First-principles data

compound & symmetry & method & result & measured \\
\hline
NaAg$_{4}$Br$_{5}$ & I4/mmm, tetragonal & PET-OMat-S (machine-learned potential) & enthalpy of formation -0.68 eV per atom & - \\
chalcopyrite zinc germanium dinitride & - & DFT (PBEsol) & frequency of the lowest Γ-point optical mode (negative values denote imaginary frequencies) 165.6 cm^-1; average high-frequency dielectric constant 6.157; directionally averaged long-wavelength refractive index 2.481 & ZnGeN2 (alloy, P63mc): refractive index 2.35 (film, at 632.8 nm, rutile prism coupling) \\